2H-silicon carbide (P6_3mc), at 3 GPa by PBE => lowest optical phonon at the zone centre (negative if imaginary) 256.8 cm⁻¹
Mg3NF3 (Pm-3m), +2.4% biaxial strain in the (111) plane by PBE => lowest optical phonon at the zone centre (negative if imaginary) 181.8 cm⁻¹
W3Ag (P2/m) by EAM (force field) => lowest optical phonon at the zone centre (negative if imaginary) 83.89 cm⁻¹
GaAlSb2 (P-4m2), under biaxial strain of +1.5% in the (001) plane by PBEsol => lowest optical phonon at the zone centre (negative if imaginary) 57.94 cm⁻¹, mean lattice thermal conductivity at 300 K 32.31 W/(m K), lattice thermal conductivity across the c axis at 300 K 33.93 W/(m K), lattice thermal conductivity along the c axis at 300 K 29.09 W/(m K), mean lattice thermal conductivity at 300 K with a single isotope of each element 32.98 W/(m K)
T2-MgAl2C2 (P-3m1), -1% uniaxial strain along [11-20] by PBEsol => lowest optical phonon at the zone centre (negative if imaginary) 217.0 cm⁻¹, mean lattice thermal conductivity at 300 K 18.27 W/(m K), lattice thermal conductivity across the c axis at 300 K 20.47 W/(m K), lattice thermal conductivity along the c axis at 300 K 13.87 W/(m K), mean lattice thermal conductivity at 300 K with a single isotope of each element 18.75 W/(m K)
Ti2TaWN2 (P4mm) by PBEsol => lowest optical phonon at the zone centre (negative if imaginary) 77.96 cm⁻¹
2H-silicon by WC => lowest optical phonon at the zone centre (negative if imaginary) 91.30 cm⁻¹
CaGaO (P4/nmm) by SevenNet-l3i5 (machine-learned potential) => lowest optical phonon at the zone centre (negative if imaginary) 71.09 cm⁻¹
L12 PtCu3, +2.4% uniaxial deformation along [001], cell otherwise fixed by PBEsol => lowest optical phonon at the zone centre (negative if imaginary) 133.0 cm⁻¹
cubic cesium cadmium bromide by PBEsol => lowest optical phonon at the zone centre (negative if imaginary) 33.14 cm⁻¹
C15 LaRu2 by PBEsol => lowest optical phonon at the zone centre (negative if imaginary) -51.56 cm⁻¹
TaNbSi2 (Fm-3m) by PET-OMat-S (machine-learned potential) => lowest optical phonon at the zone centre (negative if imaginary) 92.55 cm⁻¹
fluorite cadmium fluoride, at 9 GPa by PBEsol => lowest optical phonon at the zone centre (negative if imaginary) 270.0 cm⁻¹, mean lattice thermal conductivity at 300 K 9.340 W/(m K), mean lattice thermal conductivity at 300 K with a single isotope of each element 9.409 W/(m K); vs observed: CdF2 (Fm-3m) at ambient pressure: thermal conductivity 4.3 W/(m K) (300 K)
cadmium metaphosphate (P-31m) by PBEsol => lowest optical phonon at the zone centre (negative if imaginary) 143.9 cm⁻¹, mean lattice thermal conductivity at 300 K 17.55 W/(m K), lattice thermal conductivity across the c axis at 300 K 22.73 W/(m K), lattice thermal conductivity along the c axis at 300 K 7.188 W/(m K), mean lattice thermal conductivity at 300 K with a single isotope of each element 17.86 W/(m K)
AlNbC (R3m) by PET-MAD-S 1.6 (machine-learned potential) => lowest optical phonon at the zone centre (negative if imaginary) 266.3 cm⁻¹
calcium cyanamide (R-3m), under biaxial strain of +1.5% in the (0001) plane by r2SCAN => lowest optical phonon at the zone centre (negative if imaginary) 245.7 cm⁻¹
alpha-molybdenum diboride (P6/mmm), at 15 GPa by PBE => lowest optical phonon at the zone centre (negative if imaginary) 316.9 cm⁻¹
Ni3Cu3Sn2 (P-6m2) by r2SCAN => lowest optical phonon at the zone centre (negative if imaginary) 92.13 cm⁻¹
rock-salt barium sulfide, -2.4% biaxial (110) strain at constant perpendicular cell length by PBEsol => lowest optical phonon at the zone centre (negative if imaginary) 154.3 cm⁻¹, mean electronic relative permittivity 5.206, long-wavelength refractive index (mean over directions) 2.282; vs observed: unstrained BaS (Fm-3m): refractive index 2.155 (at 589 nm); unstrained BaS (rock-salt, Fm-3m): electronic permittivity 4.5
PdPtGeSi (Pmn2_1) by PET-OMat-S (machine-learned potential) => lowest optical phonon at the zone centre (negative if imaginary) 55.08 cm⁻¹
TaVMoC2 (R3m) by PET-OMat-S (machine-learned potential) => lowest optical phonon at the zone centre (negative if imaginary) 100.5 cm⁻¹
HfTa3C4 (P4/mmm) by PET-MAD-S 1.6 (machine-learned potential) => lowest optical phonon at the zone centre (negative if imaginary) 71.89 cm⁻¹
InGaAlP3 (P3m1) by GFN1-xTB (tight binding) => lowest optical phonon at the zone centre (negative if imaginary) 49.99 cm⁻¹
NiRhAl (P3m1) by PBEsol => lowest optical phonon at the zone centre (negative if imaginary) 105.7 cm⁻¹, resistivity from phonons at 300 K (in the basal plane) 8.039 μΩ cm, resistivity from phonons at 300 K (along c) 17.80 μΩ cm, electron-phonon coupling constant λ 0.210, electrons' mean free path at 300 K 10.13 nm
ZrWN (P4/nmm) by PET-MAD-S 1.6 (machine-learned potential) => lowest optical phonon at the zone centre (negative if imaginary) 58.92 cm⁻¹
lithium oxide (Fm-3m) by PBEsol => lowest optical phonon at the zone centre (negative if imaginary) 450.5 cm⁻¹, mean lattice thermal conductivity at 300 K 21.24 W/(m K), mean lattice thermal conductivity at 300 K with a single isotope of each element 21.95 W/(m K)
BiInBr6, two-dimensional (2D) nanosheet, in-plane strain: +4.8%, biaxial by PBEsol => lowest optical phonon at the zone centre (negative if imaginary) 29.18 cm⁻¹
NbAl2Ir (P4/mmm) by r2SCAN => lowest optical phonon at the zone centre (negative if imaginary) 105.8 cm⁻¹
K2NaRhF6 (Fm-3m) by PBEsol => lowest optical phonon at the zone centre (negative if imaginary) -62.92 cm⁻¹
CuGaS2 (R-3m) by PBEsol => lowest optical phonon at the zone centre (negative if imaginary) 80.32 cm⁻¹
MgGeN2 (R-3m) by PBEsol => lowest optical phonon at the zone centre (negative if imaginary) 213.6 cm⁻¹, mean electronic relative permittivity 6.296, mean linear thermal expansion coefficient at 300 K 8.970 10⁻⁶/K, thermal expansion coefficient across the c axis at 300 K 8.876 10⁻⁶/K, thermal expansion coefficient along the c axis at 300 K 9.159 10⁻⁶/K, mean Grüneisen parameter at 300 K 1.658
TiTaRu2 (P4/mmm) by PET-OMat-S (machine-learned potential) => lowest optical phonon at the zone centre (negative if imaginary) 126.2 cm⁻¹